DFT results

MFM-300(V(III)) (C$_{16}$H$_8$O$_{10}$V$_2$) | r2SCAN+rVV10 | volume: 19 Å³/atom
BaSr2Al2Sb4 (space group C2/m) | r2SCAN+rVV10 | volume: 33 Å³/atom
AgCuO2 (space group I4122) | r2SCAN meta-GGA | volume: 13 Å³/atom [experiment: AgCuO2 (R-3m): volume = 12.39 Å³/atom (diffraction)]
MnLi$_{14}$N$_5$ (space group #65) | PBE0 | volume: 11 Å³/atom
Cd3CoFeCr7S16 (space group P63mc) | r2SCAN meta-GGA | volume: 19 Å³/atom
Ti$_2$ZrScP$_2$ (space group #107) | HSE06 hybrid DFT | volume: 16 Å³/atom
InLaMgSr (space group #99) | HSE06 hybrid DFT | volume: 33 Å³/atom
Si$_5$C$_3$Ge$_2$ (space group #119) | PET-OMat-S (machine-learned potential) | volume: 14 Å³/atom
Mn$_6$Mo$_3$CrV$_2$ (space group #107), at 3 GPa | MACE-MPA-0 (machine-learned potential) | volume: 12 Å³/atom
Tc$_2$NiLiO$_8$ (space group #164) | r2SCAN+U | volume: 13 Å³/atom
PtSrH$_4$ (space group #71) | MACE-MPA-0 (machine-learned potential) | volume: 13 Å³/atom
Ga$_3$CuY$_2$ (space group #25) | r2SCAN meta-GGA | volume: 20 Å³/atom